{"compound": "SnO2 (tin oxide)", "space_group": "P2_1/c, monoclinic", "method": "HSE06", "theoretical minimum direct energy gap [eV]": 2.151, "measured": "SnO2 (P42/mnm): band gap = 3.6 eV (bulk)"}
{"compound": "NaLiTa2S4", "space_group": "P-3m1", "system": "-0.5% biaxial strain in the (0001) plane", "method": "DD-PBE0", "theoretical minimum direct energy gap [eV]": 1.966}
{"compound": "hexagonal MoTe2", "method": "rVV10", "theoretical minimum direct energy gap [eV]": 0.934, "measured": "smallest direct gap = 1.06 eV (spectroscopic ellipsometry)"}
{"compound": "C8H10N2", "space_group": "P2_1/c, monoclinic", "system": "at 6 GPa", "method": "vdW-DF-cx", "theoretical minimum direct energy gap [eV]": 5.384}
{"compound": "BaTiV2O8 (barium titanium vanadium oxide)", "space_group": "P-3m1, trigonal", "system": "(10-10) slab, 14.3 Å film", "method": "HSE06", "theoretical minimum direct energy gap [eV]": 3.884}
{"compound": "Cs2RbGaF6", "space_group": "Fm-3m", "system": "(110) surface, 12.9 Å film", "method": "HISS", "theoretical minimum direct energy gap [eV]": 7.970}
{"compound": "CaZrP2O8", "space_group": "C2/m, monoclinic", "method": "r²SCAN0", "theoretical minimum direct energy gap [eV]": 6.707}
{"compound": "hexagonal La2O3", "space_group": "P-3m1", "system": "-1% uniaxial strain along [11-20]", "method": "PBE0@PBE", "theoretical minimum direct energy gap [eV]": 6.570, "measured": "La2O3 (C-form, Ia-3): optical gap = 5.6 eV (film, onset of strong absorption, UV absorption edge)"}
{"compound": "B2NP", "space_group": "R3m, rhombohedral", "method": "HSE06", "theoretical minimum direct energy gap [eV]": 2.298}
{"compound": "rock-salt SnTe", "system": "-1.6% uniaxial strain along [001]", "method": "HSE12", "theoretical minimum direct energy gap [eV]": 0.237, "strain energy [meV/atom]": 3.531, "applied uniaxial stress (σ > 0 for tension) [GPa]": -2.806, "measured": "unstrained SnTe (rock-salt, Fm-3m): band gap = 0.3 eV (0 K, direct)"}
{"compound": "In4Al2P3Sb2As", "space_group": "R3, rhombohedral", "system": "-0.75% biaxial strain in the (10-10) plane", "method": "PBEsol0", "theoretical minimum direct energy gap [eV]": 1.114}
{"compound": "BiBr3 (bismuth bromide)", "space_group": "C2/m, monoclinic", "method": "PBE0", "theoretical minimum direct energy gap [eV]": 4.157}
{"compound": "HgBi2F8 (mercury bismuth fluoride)", "space_group": "C2/m, monoclinic", "method": "HSE06", "theoretical minimum direct energy gap [eV]": 4.965}
{"compound": "Cd2HgS2Te", "space_group": "I-4m2, tetragonal", "method": "PBEsol0", "theoretical minimum direct energy gap [eV]": 1.515}
{"compound": "ScInN2 (scandium indium nitride)", "space_group": "P-4m2, tetragonal", "system": "+1.5% uniaxial strain along [001]", "method": "sX-LDA", "theoretical minimum direct energy gap [eV]": 2.416}
{"compound": "C3ClN", "space_group": "P21/m", "system": "at 1.5 GPa", "method": "DSH", "theoretical minimum direct energy gap [eV]": 6.367}